Calculated properties

Ca2PdRhZn (space group Cm, #8) by SevenNet-0 (machine-learned potential) → volume 21 Å³ per atom
wurtzstannite CdCu2GeS4 by DFT-r2SCAN → volume 20 Å³ per atom; vs measured: volume 19.85 Å³/atom (diffraction)
a-Cu30Ni10P20Pd40 by DFT-r2SCAN (remark: a learned potential made the glass) → harmonic heat capacity (500 K) 0.330 J/(g K), harmonic heat capacity (600 K) 0.332 J/(g K)
CuIn3Zr5 (space group P-62m, #189) by DFT-r2SCAN → field gradient Vzz (Cu) -0.76 ×10²¹ V/m², field gradient's asymmetry (Cu) 0.00, quadrupole coupling size (Cu) 4.03 MHz, highest NQR line (Cu) 2.01 MHz
Ta2Fe3Ni4 (space group C2/m) by DFT-PBEsol → density 11.79 g/cm³, mean distance to the nearest neighbour 2.500 Å, lattice constant a 8.254 Å, lattice constant b 3.575 Å, lattice constant c 7.751 Å, β of the conventional cell 109.7 °
AlPdRhTi (space group I-4m2, #119) by DFT-r2SCAN → field gradient Vzz (Ti) -0.02 ×10²¹ V/m², field gradient Vzz (Rh) -3.94 ×10²¹ V/m², field gradient's asymmetry (Rh) 0.00, field gradient Vzz (Pd) -1.61 ×10²¹ V/m², field gradient's asymmetry (Pd) 0.00, quadrupole coupling size (Pd) 25.7 MHz
NaCl-type LaSb, free holes by HSE06 with spin–orbit coupling → Seebeck coefficient at 300 K (doping 1e+18 per cm³) -11 μV/K, Seebeck coefficient at 300 K (doping 1e+19 per cm³) -11 μV/K, Seebeck coefficient at 300 K (doping 1e+20 per cm³) -8 μV/K, Seebeck coefficient at 300 K (doping 1e+21 per cm³) 28 μV/K
Pd5Ti3 (space group P4/mmm, #123), 20 GPa by r2SCAN+SOC → volume 14 Å³ per atom
BaPd4B (space group Pnma) by DFT-r2SCAN → resistivity at 300 K (a) 14 μΩ cm, resistivity at 300 K (b) 30 μΩ cm, resistivity at 300 K (c) 57 μΩ cm
GaNa3Ni2O6 (space group C2/m, #12) by r2SCAN+U shifted to the HSE06 gap → calculated onset above band gap 0.12 eV, onset of direct absorption at 10 per μm 3.30 eV, direct absorption at 589 nm 0.00 per μm, efficiency of an ideal solar cell 0.5 μm thick by direct absorption 12.4 %
MgSnSb2 (space group I-42d) by DFT-r2SCAN → band edge's slope at 300 K (valence edge at a fixed lattice) 0.18 meV/K, band edge's zero point shift (valence edge at a fixed lattice) 15 meV, band edge's shift at 300 K (valence edge at a fixed lattice) 60 meV
Ir5Mn (space group Cm, #8) by DFT-r2SCAN → elastic constant (C46) 24.2 GPa